First-principles data

formula  symmetry  system  theory  remark  result  expt.
HfZr2Ru5Si2  No. 127  -  r2SCAN meta-GGA  -  Fermi-level DOS projected onto Hf 5d orbitals (per eV per Hf atom) 0.063; Fermi-level DOS projected onto Zr 4d orbitals (per eV per Zr atom) 0.19; Fermi-level DOS projected onto Ru 4d orbitals (per eV per Ru atom) 0.22; Fermi-level DOS projected onto Si 3p orbitals (per eV per Si atom) 0.068  -
LiNdTi2O6  No. 26  -  r2SCAN meta-GGA  -  max. EO coefficient rij 20.2 pm/V; maximum n³r 226 pm/V; largest electro-optic n³r normalised to the permittivity along the field 8.94 pm/V  -
AsTeSe  No. 12  -  r2SCAN + spin-orbit coupling  The undoped crystal's own electrons and holes change the coefficient by 10 μV/K or more up to 10¹⁹ per cm³ at 600 K and up to 10¹⁹ at 900 K, and the second set's often at heavier doping and lower temperature too. Those values hang on the gap, and on giving electrons and holes the same relaxation time. r2SCAN usually makes a gap too narrow. HSE06 gives these bands a gap of 0.43 eV  undoped conductivity-to-relaxation-time ratio in the third most conductive principal direction at 300 K 0.013 ×10¹⁸ per Ω m s; undoped conductivity-to-relaxation-time ratio in the third most conductive principal direction at 600 K 0.35 ×10¹⁸ per Ω m s; undoped conductivity-to-relaxation-time ratio in the third most conductive principal direction at 900 K 1.6 ×10¹⁸ per Ω m s  -
ordered TlI0.8Cl0.2  No. 79  -  r2SCAN+rVV10  -  normalized first moment of the occupied Cl 3p projected density of states about the VBM -2.46 eV  -
L12-ordered CoPd3  -  -  r2SCAN + spin-orbit coupling  -  local orbital moment on Co for spin quantisation along the a axis 0.089 μ_B; local orbital moment on Pd for spin quantisation along the a axis 0.029 μ_B  -
Hf6MnAsP  No. 174  collinear AFM, moments changing sign from one (0001) plane to the next  optPBE-vdW  -  electronic density of states near the Fermi level (within about 0.4 eV) 0.828 states/eV per atom  -
SrLaIrO6  P-31c  -  r2SCAN meta-GGA  -  plasma frequency 0.96 eV; Fermi velocity vF (rms) 1.12 ×10⁵ m/s; ρ0λ product 62.8 ×10⁻¹⁶ Ω m²; ωp,min 0.77 eV; highest plasma frequency ωp in any direction 1.27 eV; resistivity × MFP along the best axis 37.3 ×10⁻¹⁶ Ω m²  -
RuPd2NiGe2  No. 115  uniaxial strain ∥ [001]: +1.5%, transverse dimensions constant  r2SCAN+rVV10  -  electronic density of states near the Fermi level (within about 0.2 eV) 0.744 states/eV per atom; strain energy 2.944 meV/atom; σ_uniaxial (tensile > 0) 4.237 GPa  -
SrVO3  No. 127  -  r2SCAN+U shifted to the HSE06 gap  -  refractive index at 589 nm (E ⊥ c) 2.88; nc(589 nm) 2.50  -
FeAm2SbO7  No. 74  -  r2SCAN+U  -  Fe-site μ_spin magnitude (incl. SOC) 4.03 μ_B; Am-site μ_spin magnitude (incl. SOC) 5.17 μ_B; spin contribution to the total magnetic moment with SOC 11.69 μB per formula unit  -
YCd4O(BO3)3  No. 8  p-type conduction  HSE06 + spin-orbit coupling  -  peak relaxation-time-normalized power factor at 300 K 9.4 ×10¹⁰ W/(m K² s); peak relaxation-time-normalized power factor at 600 K 14 ×10¹⁰ W/(m K² s); peak relaxation-time-normalized power factor at 900 K 16 ×10¹⁰ W/(m K² s)  -
GePb3C3Sn  No. 38  -  r2SCAN meta-GGA  -  lowest zone-centre optic mode frequency (negative when imaginary) 30.92 1/cm  -
ZrMnAs  No. 189  -  r2SCAN meta-GGA  -  zirconium electric field gradient (Vzz) 3.31 ×10²¹ V/m²; Zr quadrupolar asymmetry parameter ηQ 0.80; modulus of the zirconium nuclear quadrupole coupling e²Qq/h 14.1 MHz; position of the highest-frequency peak in the zirconium NQR spectrum 3.85 MHz; manganese electric field gradient (Vzz) -1.54 ×10²¹ V/m²; Mn quadrupolar asymmetry parameter ηQ 0.65  -
Co5Al4Ge  No. 123  -  MS-B86bl  -  ΔEf -0.55 eV/atom  -
Ba2AlPuS5  Cmc21  -  r2SCAN+rVV10 shifted to the HSE06 gap  -  real part of the refractive index for E ∥ a at 589 nm 2.64; refractive index along the b axis at 589 nm 2.33; nc(589 nm) 2.30  -
MgAu6Sb  No. 123  -  r2SCAN meta-GGA  -  mean Bader atomic volume of magnesium 5.5 Å³; mean Bader atomic volume of gold 20.4 Å³; mean Bader atomic volume of antimony 20.1 Å³  -
(10-10) LaInWO6 surface  No. 163  top layer In (out of InW), then 2 O, 2 O, W (out of InW) and 2 O, from the bulk band edges  HSE06 hybrid DFT  -  surface EA 2.54 eV  -
(20-1) V5Te4 surface  No. 12  top layer Te, then V  r2SCAN meta-GGA  -  isotropic surface stress f (tensile positive) 0.7 N/m  -
Ba2Zr6BCl17  No. 87  -  r2SCAN+rVV10  -  V/N 24.7 Å3/atom  volume 25.01 Å³/atom (diffraction)
EuNiGe  No. 14  -  r2SCAN meta-GGA  -  modulus of the nickel nuclear quadrupole coupling e²Qq/h 10.1 MHz; position of the highest-frequency peak in the nickel NQR spectrum 5.78 MHz; germanium electric field gradient (Vzz) -9.67 ×10²¹ V/m²; Ge quadrupolar asymmetry parameter ηQ 0.96; modulus of the germanium nuclear quadrupole coupling e²Qq/h 45.8 MHz; position of the highest-frequency peak in the germanium NQR spectrum 7.03 MHz  -
Pb7Se5Te2  No. 166  -  DFT (PBEsol)  -  ΔEf -0.49 eV/atom  -
Rb2SrCd2O4  No. 12  -  r2SCAN meta-GGA  -  conduction-band density-of-states effective mass 0.47 m0; CB effective density of states at 300 K 8.1e+18 cm^-3; energy distance from the lowest conduction band to the next 2.38 eV; hole mass 4.2 m0; mdh* 9.5 m0; hole effective density of states (Nv) at 300 K 7.3e+20 cm^-3  -
Sc2HfIr3  No. 10  -  r2SCAN meta-GGA  -  V/N 16.9 Å3/atom  -
CsMnSe2  No. 15  -  r2SCAN+rVV10  -  ΔEf -1.08 eV/atom  -
Cd2HgZn3S6  No. 156  -  PET-OMat-S (machine-learned potential)  -  lowest zone-centre optic mode frequency (negative when imaginary) 25.35 1/cm; average lattice thermal conductivity at 300 K 2.899 W/m·K; 300 K lattice thermal conductivity (LTC) transverse to the c axis 3.425 W/m·K; c-axis lattice thermal conductivity at 300 K 1.848 W/m·K; orientation-averaged phonon thermal conductivity at 300 K for isotopically pure material 2.971 W/m·K  -
Nb2Mn3Ni  No. 194  -  r2SCAN + spin-orbit coupling  -  local orbital moment on Ni for spin quantisation along the c axis 0.045 μ_B; local orbital moment on Ni for spin quantisation along the a axis 0.042 μ_B  -
Zn2Mo3O8  No. 186  temperature: 900, bands: hse06, carriers: electrons, doping: 19  AMSET without the carriers' screening of phonons (r2SCAN's bands fitted to HSE06's, with spin-orbit coupling)  -  AMSET-predicted Seebeck coefficient α at 900 K for 10¹⁹ cm⁻³ electron doping -638 μV/K; peak n-type thermoelectric power factor S²σ at 900 K from AMSET 1.2 μW/(cm K²); AMSET-calculated best-axis power factor (PF) at 900 K, maximized over electron concentration 1.6 μW/(cm K²); AMSET n-type PF_best/PF_worst at 900 K and the optimal doping for the best axis 5.8; zT_max (n-type, 900 K, assumed κ_lat) 0.11  -
ThSi  Pnma  -  r2SCAN meta-GGA  -  DOS(EF) (with SOC) 0.51 per eV per atom  -
ordered ZnGeAs1.5P0.5  No. 5  p-type conduction  r2SCAN + spin-orbit coupling  The undoped crystal's own electrons and holes change the coefficient by 10 μV/K or more up to 10¹⁸ per cm³ at 900 K, and the second set's often at heavier doping and lower temperature too. Those values hang on the gap, and on giving electrons and holes the same relaxation time. r2SCAN usually makes a gap too narrow. HSE06 gives these bands a gap of 1.30 eV  S at carrier concentration 1e+18 cm⁻³ and T = 300 K 408 μV/K; S at carrier concentration 1e+19 cm⁻³ and T = 300 K 234 μV/K; S at carrier concentration 1e+20 cm⁻³ and T = 300 K 106 μV/K; S at carrier concentration 1e+21 cm⁻³ and T = 300 K 40 μV/K  -
Cs4Mg3H10  Cmce  H vacancy, site 8f at 0 0.26 0.35, in equilibrium with the phases into which the crystal would decompose  r2SCAN with HSE06 band edges  -  formation energy in the +1 charge state with the Fermi level at the valence band maximum -2.13 eV; formation energy in the 0 charge state with the Fermi level at the valence band maximum 0.60 eV; formation energy in the -1 charge state with the Fermi level at the valence band maximum 4.52 eV  -
Bi4MnS7  No. 12  -  r2SCAN and PBEsol+U  -  max. polar LO freq. 305 1/cm  -
TaV2Al4  No. 139  -  r2SCAN meta-GGA  -  Fermi-level DOS projected onto Ta 5d orbitals (per eV per Ta atom) 1.52; Fermi-level DOS projected onto V 3d orbitals (per eV per V atom) 0.83; Fermi-level DOS projected onto Al 3p orbitals (per eV per Al atom) 0.10  -